Crystal & Symmetry & Method & Result & measured \\
\hline
LiMg & P-6m2 & GGA-PBEsol & lowest ω$_{opt}$(Γ) (< 0 if imaginary) 148.6 cm-1; mean linear expansion coefficient α at 300 K 26.84 ppm/°C; in-plane (⊥ c) coefficient of linear thermal expansion at 300 K 24.24 ppm/°C; linear expansion coefficient α$_{∥c}$ at 300 K 32.04 ppm/°C; overall Grueneisen parameter (T = 300 K) 1.118; C$_p$ at 300 K 47.56 J/(mol K) & - \\
alpha-Zr & P6$_3$/mmc & GGA-PBEsol & lowest ω$_{opt}$(Γ) (< 0 if imaginary) 68.20 cm-1; mean linear expansion coefficient α at 300 K 5.410 ppm/°C; overall Grueneisen parameter (T = 300 K) 0.869; C$_p$ at 300 K 25.00 J/(mol K); standard entropy at 298.15 K 40.93 J/(mol K) & linear thermal expansion coefficient 5.9 10⁻⁶/K (273 to 373 K), Grüneisen parameter 0.77 (at normal volume (V/V0 = 1)), heat capacity 25.4 J/(mol K) (298.15 K, evaluated compilation), standard entropy 39 J/(mol K) (hexagonal) \\
MgSiSe3 & R-3 & PET-OMAD-S (machine-learned potential) & lowest ω$_{opt}$(Γ) (< 0 if imaginary) 100.3 cm-1; mean linear expansion coefficient α at 300 K 12.78 ppm/°C; overall Grueneisen parameter (T = 300 K) 1.402; C$_p$ at 300 K 116.95 J/(mol K); standard entropy at 298.15 K 155.70 J/(mol K) & - \\
SbTe$_2$Tl & R-3m & PET-OMAD-S (machine-learned potential) & lowest ω$_{opt}$(Γ) (< 0 if imaginary) 52.63 cm-1; mean linear expansion coefficient α at 300 K 25.56 ppm/°C; overall Grueneisen parameter (T = 300 K) 1.971; C$_p$ at 300 K 103.00 J/(mol K); standard entropy at 298.15 K 211.64 J/(mol K) & - \\
zircon-type LuO$_4$P & - & GGA-PBEsol & lowest ω$_{opt}$(Γ) (< 0 if imaginary) 112.5 cm-1; mean linear expansion coefficient α at 300 K 4.527 ppm/°C; in-plane (⊥ c) coefficient of linear thermal expansion at 300 K 4.159 ppm/°C; linear expansion coefficient α$_{∥c}$ at 300 K 5.263 ppm/°C; overall Grueneisen parameter (T = 300 K) 0.858; C$_p$ at 300 K 100.98 J/(mol K) & linear thermal expansion coefficient 6.2 10⁻⁶/K (zircon, 293 to 1273 K, dilatometer), linear thermal expansion coefficient 6 10⁻⁶/K (in the basal plane, 298 to 1273 K, high-temperature powder XRD), linear thermal expansion coefficient 7.2 10⁻⁶/K (along c, 298 to 1273 K, high-temperature powder XRD), heat capacity 99.72 J/(mol K) (298.15 K, fit to adiabatic and drop calorimetry) \\
AlGaN$_3$Sc & P3m1 & PET-OMAD-S (machine-learned potential) & lowest ω$_{opt}$(Γ) (< 0 if imaginary) 140.6 cm-1; mean linear expansion coefficient α at 300 K 8.924 ppm/°C; in-plane (⊥ c) coefficient of linear thermal expansion at 300 K 9.090 ppm/°C; linear expansion coefficient α$_{∥c}$ at 300 K 8.591 ppm/°C; overall Grueneisen parameter (T = 300 K) 1.877; C$_p$ at 300 K 113.52 J/(mol K) & - \\
HfNi2Si2 & I4/mmm & GGA-PBEsol & lowest ω$_{opt}$(Γ) (< 0 if imaginary) 139.5 cm-1; mean linear expansion coefficient α at 300 K 8.834 ppm/°C; overall Grueneisen parameter (T = 300 K) 1.814; C$_p$ at 300 K 111.70 J/(mol K); standard entropy at 298.15 K 132.75 J/(mol K) & - \\
MgTe$_2$Zn & P3m1 & GGA-PBEsol & lowest ω$_{opt}$(Γ) (< 0 if imaginary) 35.07 cm-1; mean linear expansion coefficient α at 300 K 5.649 ppm/°C; in-plane (⊥ c) coefficient of linear thermal expansion at 300 K 7.527 ppm/°C; linear expansion coefficient α$_{∥c}$ at 300 K 1.891 ppm/°C; overall Grueneisen parameter (T = 300 K) 0.551; C$_p$ at 300 K 95.24 J/(mol K) & - \\
HfSSi & P4/nmm & GGA-PBEsol & lowest ω$_{opt}$(Γ) (< 0 if imaginary) 104.0 cm-1; mean linear expansion coefficient α at 300 K 7.699 ppm/°C; in-plane (⊥ c) coefficient of linear thermal expansion at 300 K 7.382 ppm/°C; linear expansion coefficient α$_{∥c}$ at 300 K 8.333 ppm/°C; overall Grueneisen parameter (T = 300 K) 1.534; C$_p$ at 300 K 66.24 J/(mol K) & - \\
BiS$_2$Tl & R-3m & GGA-PBEsol & lowest ω$_{opt}$(Γ) (< 0 if imaginary) 42.86 cm-1; mean linear expansion coefficient α at 300 K 19.40 ppm/°C; overall Grueneisen parameter (T = 300 K) 1.809; C$_p$ at 300 K 99.36 J/(mol K); standard entropy at 298.15 K 179.08 J/(mol K) & - \\
Au$_2$Na & Fd-3m & GGA-PBEsol & lowest ω$_{opt}$(Γ) (< 0 if imaginary) 59.82 cm-1; mean linear expansion coefficient α at 300 K 15.36 ppm/°C; overall Grueneisen parameter (T = 300 K) 1.965; C$_p$ at 300 K 75.45 J/(mol K); standard entropy at 298.15 K 131.64 J/(mol K) & - \\
NiW$_3$ & Pm-3m & GGA-PBEsol & lowest ω$_{opt}$(Γ) (< 0 if imaginary) 152.6 cm-1; mean linear expansion coefficient α at 300 K 6.637 ppm/°C; overall Grueneisen parameter (T = 300 K) 2.093; C$_p$ at 300 K 98.40 J/(mol K); standard entropy at 298.15 K 143.20 J/(mol K) & - \\